DFT results

Formula  Space group  Case  Theory  Remark  Net moment [μB/atom]  measured
orthorhombic MoMnTeO₆  P2₁2₁2, no. 18  -  r²SCAN+U+rVV10  -  0.00  -
cubic Ni₇Fe  Fm3̄m, no. 225  -  r2SCAN  -  1.00  -
C15 Co₂Hf  Fd3̄m, no. 227  -  BEEF-vdW  -  0.51  -
tetragonal Rh₄ZrLa₂Sb₃  P4̄m2, no. 115  -  r2SCAN  -  0.00  -
Sc2Te3  P-31m  -  r²SCAN+rVV10  -  0.00  -
triclinic Cr₂Cu₅O₁₀  P1̄, no. 2  -  r²SCAN+U  -  0.18  -
rhombohedral Fe₉Hf₂Sc  R3̄m, no. 166  under biaxial strain of +3% in the (0001) plane  r2SCAN  -  1.51  -
cubic Cr₅Y₃O₁₂  Ia3̄d, no. 230  -  PBEsol  -  0.75  -
rhombohedral Eu₃Si₂S₈  R3̄c, no. 167  -  r2SCAN  -  1.46  -
hexagonal AlCo₃Zr₂ (101̄0)  P6₃/mmc, no. 194  slab thickness = 4.4 Å  HSE03  -  0.98  -
tetragonal AgNi₃Zr₈  P4/mmm, no. 123  -  r2SCAN  -  0.00  -
monoclinic Mn₅AgBr₁₂  C2/m, no. 12  -  r²SCAN+U+rVV10  -  0.00  -
Sc4GeTe3  P63/mmc  -  r2SCAN  -  0.00  -
trigonal Bi₂Sn₂SrAs₄  P3̄m1, no. 164  -  PBEsol  -  0.00  -
Th3P4-type La₃Se₄  -  -  PBEsol  -  0.00  -
tetragonal AlGaMnSe₄  I4̄, no. 82  -  r²SCAN+rVV10  -  0.00  -
tetragonal Zn₃Rh₄As  P4/mmm, no. 123  -  r2SCAN  -  0.00  -
rhombohedral Ga₃NiHf₂  R3̄m, no. 166  -  r2SCAN  -  0.00  -
KCeGeS4  P21  -  r²SCAN+rVV10  -  0.14  -
monoclinic FeNi  C2/m, no. 12  -  PBEsol  -  1.57  Fe0.5Ni0.5 (alloy, Fm-3m): saturation moment per atom 1.69 μB (experimental value quoted from Swartzendruber et al.)
V4O3F5  Cm  -  r²SCAN+U  -  0.75  -
trigonal Fe₆BN₂  P3̄1m, no. 162  P = 15 GPa  PBEsol+SOC  -  0.92  -
tetragonal Sc₅Y₃  P4/mmm, no. 123  -  r2SCAN  -  0.04  -
monoclinic ordered K₀.₅Li₀.₅GdMo₂O₈  C2/c, no. 15  -  r2SCAN  the magnetic order is undecided  0.00  -